monoclinic YCuS2 in Cm, no. 8 by hybrid DFT (HSE06) -> volume 20.6 Å³ per atom [measured: YCuS2 (Pnma): volume 21.06 Å³/atom (diffraction)]
AgNi4Sn in F-43m by DFT-PBEsol -> volume 12.9 Å³ per atom
tetragonal CaMg2Cu2 in I4/mmm, no. 139 by r2SCAN+D3(BJ)-ATM -> volume 20.1 Å³ per atom
Li6CoOF6 in C2/m by r2SCAN+U -> volume 8.4 Å³ per atom
orthorhombic KCaCuF6 in Imma, no. 74 by DFT (r2SCAN) -> volume 14.5 Å³ per atom
tetragonal LaNi2B2C in I4/mmm, no. 139 by DFT-PBEsol -> volume 11.4 Å³ per atom
cubic Mg4La4ZnCd3In4 in P-43m, no. 215 by r2SCAN+D3(BJ)+SOC -> volume 25.1 Å³ per atom
tetragonal YRh2NiB in P4/mmm, no. 123, under uniaxial strain of +1% in the [100] direction by PET-MAD-S 1.6 (machine-learned potential) -> volume 14.1 Å³ per atom
tetragonal CdIn2Se4 in I-42m, no. 121 by r2SCAN+rVV10 -> volume 28.5 Å³ per atom
tetragonal Mn2FeCoN4 in I-4, no. 82 by SevenNet-0 (machine-learned potential) -> volume 9.7 Å³ per atom
trigonal RbGeAs in P3m1, no. 156 by r2SCAN+D3(BJ) -> volume 28.5 Å³ per atom
LaPb2 in Cmmm by SevenNet-l3i5 (machine-learned potential) (remark: doubtful: it relaxed to a cell whose proportions differ from the given one's by over 8%) -> volume 31.9 Å³ per atom
CsRbS in P42/mmc by hybrid DFT (HSE06) -> volume 42.6 Å³ per atom
rhombohedral Al2BiSb in R3m, no. 160 by r2SCAN+rVV10 -> volume 30.5 Å³ per atom
tetragonal Co2Ru2GeSi in P4mm, no. 99 by DFT-PBEsol -> volume 13.2 Å³ per atom
HfTi5In2 in I4/mmm by DFT (r2SCAN) -> volume 18.9 Å³ per atom
orthorhombic InB2N2As in Fmm2, no. 42 by r2SCAN+rVV10 -> volume 13.4 Å³ per atom
Ti5Re4Rh in P4/mmm by DFT (r2SCAN) -> volume 14.9 Å³ per atom
orthorhombic KBaCu3O6 in Cmcm, no. 63 by r2SCAN+U -> volume 16.4 Å³ per atom
tetragonal TaMoVCrC2 in P4mm, no. 99 by hybrid DFT (HSE06) -> volume 11.3 Å³ per atom
monoclinic C2H4N2S2 in P2_1/c, no. 14, at p = 4 GPa by PET-OMat-S+D3(BJ) (machine-learned potential) -> volume 9.9 Å³ per atom
orthorhombic LaGaSi in Pmma, no. 51 by DFT (r2SCAN) -> volume 22.6 Å³ per atom
Ca4RuO6 in R-3c, -2.4% uniaxial strain along [0001] by DFT (r2SCAN) -> volume 12.7 Å³ per atom
monoclinic Rb2K2IrO4 in C2/m, no. 12 by DFT (r2SCAN) -> volume 20.3 Å³ per atom